Computed values

Q: What does hybrid DFT (HSE06) give for SrCuO<sub>6</sub>I (space group P312, no. 149) (remark: doubtful: two programs disagree under PBEsol)?
A: The computed widest gap near the Fermi level is 2.698 eV and the computed gap between filled and empty levels is 2.698 eV.

Q: What does DFT (PBEsol) give for CaPtSn (space group P31m, no. 157)?
A: The density of states within about 0.4 eV of the Fermi level is 0.482 states/eV per atom.

Task: estimate the r2SCAN+rVV10 result for Ga<sub>2</sub>TeS<sub>2</sub> (space group Cc, no. 9).
Answer: energy above hull 53 meV/atom, cohesive energy 3.58 eV/atom, density 4.34 g/cm³ and formation energy with spin-orbit coupling -0.633 eV/atom

Task: estimate the r2SCAN with HSE06 band edges result for crystalline TaTi on amorphous Al2O3 with 7 O/nm² between them (remark: a learned potential made the glass; doubtful).
Answer: hole barrier 4.534 eV

Q: What does DFT (r2SCAN) give for Sr<sub>2</sub>(OH)<sub>2</sub>ICl (space group P3m1, no. 156)?
A: The mean Bader charge (Sr) is 1.62 e, the mean Bader charge (O) is -1.37 e, the mean Bader charge (H) is 0.55 e, the mean Bader charge (I) is -0.77 e and the mean Bader charge (Cl) is -0.83 e.

Q: What does DFT (r2SCAN) give for NbInSn (space group Ama2, no. 40)?
A: The volume is 23 Å³/atom.

Q: What does DFT (r2SCAN) give for Pd<sub>2</sub>Pt<sub>5</sub>Cu (space group I4/mmm, no. 139)?
A: The elastic constant (C11) is 303 GPa, the elastic constant (C12) is 216 GPa, the elastic constant (C13) is 196 GPa, the elastic constant (C33) is 301 GPa, the elastic constant (C44) is 84.8 GPa and the elastic constant (C66) is 110 GPa.

Q: What does perturbation theory (r2SCAN) give for CuAu<sub>2</sub>VTe<sub>4</sub> (space group P-42m, no. 111) (temperature: 600, bands: hse06, carriers: holes, doping: 19)?
A: The electronic permittivity, as AMSET was given it is 11.0.

Task: estimate the rev-vdW-DF2 result for KInSe<sub>2</sub> (space group C2/c, no. 15).
Answer: volume 32 Å³/atom
When it is measured, the volume is 31.17 Å³/atom (diffraction).

Q: What does SevenNet-0 (machine-learned potential) give for a neutral oxygen interstitial defect in In<sub>2</sub>AlAs<sub>3</sub> (space group P-3m1, no. 164) (24-atom cell, μ<sub>i</sub> = μ<sub>i</sub>(pure element))?
A: The formation energy is -2.3 eV.

Task: estimate the r2SCAN+rVV10 result for a film of Ra(110) (Im-3m) on Ti<sub>2</sub>GaN(0001) (P6<sub>3</sub>/mmc).
Answer: work of separation 1.80 J/m², shortest distance across 3.18 Å and contact potential -2.49 eV

Q: What does DFT (r2SCAN) give for TiV<sub>2</sub>Mo<sub>6</sub> (space group C2/m, no. 12)?
A: The wavelength (dip in reflectance) is 400 nm and the reflectance (dip in reflectance) is 54 %.

Task: estimate the BEEF-vdW result for Cs2RhCl4IBr (space group I4mm) (remark: doubtful: it includes the strain energy of another functional's geometry).
Answer: formation energy -1.3 eV/atom

Q: What does r2SCAN+rVV10 give for AgBiP<sub>2</sub>S<sub>6</sub> (space group P-1, no. 2) (evaluated at temperature T = 300 K)?
A: The frequency below which heat is carried in 100 nm grains (50%) is 25 cm-1 and the frequency below which heat is carried in 100 nm grains (90%) is 135 cm-1.

Task: estimate the DFT (r2SCAN) result for WPt<sub>3</sub>Cu<sub>2</sub> (space group P4/mmm, no. 123).
Answer: bulk modulus 236 GPa

Q: What does r2SCAN with HSE06's shift give for Ge<sub>0.09</sub>Sb<sub>0.13</sub>S<sub>0.78</sub> glass (remark: a learned potential made the glass)?
A: The refractive index at 1550 nm is 2.343.